First-principles data

crystal & symmetry & theory & Sommerfeld coefficient γ in r2SCAN [mJ/(mol K²)] & experiment \\
\hline
SrPt$_3$P & No. 99 & r2SCAN with the coupling to phonons & 16.76 & SrPt3P (P4/nmm): Sommerfeld coefficient 12.7 mJ/(mol K²) (polycrystal, specific heat) \\
A15 Nb$_3$Sn & No. 223 & r2SCAN with the coupling to phonons & 82.76 & Sommerfeld coefficient 54 mJ/(mol K²) (0 K, sintered powder, in 52 kG field) \\
cubic NbC & - & r2SCAN with the coupling to phonons & 3.30 & Sommerfeld coefficient 3 mJ/(mol K²) (from the normal state's heat capacity, on a pressed powder) \\
rocksalt TiN & No. 225 & r2SCAN with the coupling to phonons & 3.36 & Sommerfeld coefficient 2.5 mJ/(mol K²) (low-temperature specific heat) \\